Q: What does r2SCAN+rVV10 give for CsLuCdTe3 [Cmcm]?
A: The formation energy is -1.24 eV/atom.

Q: What does r2SCAN give for SiO2 [#20] ((100) biaxial strain, ε = -4.5%)?
A: The calculated smallest direct gap is 6.471 eV.
When unstrained SiO2 (P42/mnm) is measured, the optical gap is 8.75 eV (single crystal, 290 K, optical absorption threshold).

Q: What does r2SCAN+rVV10 give for TlLu2AgSe4 [R-3m]?
A: The density is 8.06 g/cm³, the energy above competing phases is 3 meV/atom and the cohesive energy is 4.62 eV/atom.

Q: What does G₀W₀@HSE06 give for CdNiO2 [#166] (start: HSE06)?
A: The band gap by G0W0 from HSE06 is 2.37 eV, the least direct gap within one spin by G0W0 from HSE06 is 2.41 eV, the splitting of the conduction edge between the spins by G0W0 from HSE06 is 0.00 eV and the splitting of the valence edge between the spins by G0W0 from HSE06 is 0.00 eV.

Task: estimate the r2SCAN result for Eu2RhSi3 [#20].
Answer: shear modulus 45 GPa and Young's modulus 114 GPa

Q: What does MACE-MPA-0 (machine-learned potential) give for MoSi2-type Ti2Pd [I4/mmm] (+1.5% biaxial strain in the (001) plane)?
A: The lowest optical phonon at the zone centre (negative if imaginary) is 151.6 cm⁻¹.

Task: estimate the PBE result for a 2D sheet of Sb2As2P3I3 (remark: doubtful).
Answer: electron affinity 5.16 eV

Task: estimate the LDA result for epsilon-ZrH2 [I4/mmm] (at 5 GPa).
Answer: volume 8.5 Å³/atom
Experimentally, ZrH2 (I4/mmm) at ambient pressure has a volume of 9.25 Å³/atom (diffraction).

Q: What does r2SCAN give for EuB2O3F2 [#157]?
A: The density is 5.46 g/cm³, the energy above competing phases is 34 meV/atom and the cohesive energy is 6.24 eV/atom.

Task: estimate the PBE result for HfSiO4 [#141].
Answer: hole mass (harmonic mean over directions) 2.409 m_e

Q: What does r2SCAN give for Th3P4-type La3Te4?
A: The density is 6.71 g/cm³, the energy above competing phases is 15 meV/atom, the cohesive energy is 4.84 eV/atom and the states at Fermi level is 0.93 per eV per atom.

Task: estimate the PBE+U result for Ba2MnFeO5 [#39].
Answer: formation energy -2.35 eV/atom

Q: What does r2SCAN give for LiHg3 [#225]?
A: The density is 11.57 g/cm³, the cohesive energy is 0.92 eV/atom and the states at Fermi level is 0.263 per eV per atom.

Q: What does VASP (PBEsol) give for GaP–GaAs alloy (38% GaAs) doped with Be to 10^17.6 cm⁻³, grown at 720 °C, anion share 1 and a hydrogen partial pressure of 10^−1 bar, with a post-growth anneal at 550 °C?
A: The log10 of the holes per cm³ is 17.54, the acceptor level is 0.0320 eV and the supersaturation is -0.659 eV.

Task: estimate the PBE result for YAuSi [#186].
Answer: formation energy -0.85 eV/atom

Q: What does PBEsol give for AgCuAl3 [#156]?
A: The volume is 16.0 Å³/atom.

Task: estimate the rev-vdW-DF2 result for Cs2AuCl4 [P-1].
Answer: density 4.37 g/cm³, energy above competing phases 69 meV/atom and states at Fermi level 0.07 per eV per atom

Q: What does PBE give for Ta3VRu2 [#65]?
A: The net magnetic moment is 0.00 μB/atom.

Task: estimate the PBEsol result for YP [#225].
Answer: density 4.526 g/cm³, mean distance to the nearest neighbour 2.802 Å, lattice constant a 5.603 Å and mean distance from the P site to its 6 nearest neighbours 2.802 Å
Measurements on it find a density of 4.32 g/cm³ (X-ray) and a = 5.661 Å (X-ray diffraction).

Q: What does HSE06@PBE give for a 2D sheet of 3R-MoS2 (layer count 2) (remark: doubtful)?
A: The surface electron affinity is 3.85 eV.
In the lab, MoS2 (P63/mmc) shows a surface electron affinity of 4 eV.

Q: What does r2SCAN+rVV10 give for KH [P63/mmc]?
A: The formation energy is -0.28 eV/atom.
When KH (Fm-3m) is measured, the formation enthalpy is -57.7 kJ/mol (powder, tabulated standard enthalpy of formation).

Task: estimate the r2SCAN result for BaIr3B2 [#191].
Answer: net magnetic moment 0.00 μB/atom

Q: What does PET-OMAD-S (machine-learned potential) give for BeZnS2 [#115]?
A: The lowest optical phonon at the zone centre (negative if imaginary) is 145.6 cm⁻¹, the mean lattice thermal conductivity at 300 K is 30.36 W/(m K), the lattice thermal conductivity across the c axis at 300 K is 34.54 W/(m K), the lattice thermal conductivity along the c axis at 300 K is 22.01 W/(m K) and the mean lattice thermal conductivity at 300 K with a single isotope of each element is 33.92 W/(m K).

Task: estimate the HSE06 result for rock-salt BaS [Fm-3m] (+2.4% biaxial strain in the (001) plane, other dimensions held).
Answer: calculated smallest direct gap 3.350 eV
Experimentally, unstrained BaS (NaCl structure, Fm-3m) has a smallest direct gap of 3.94 eV (2 K, at X).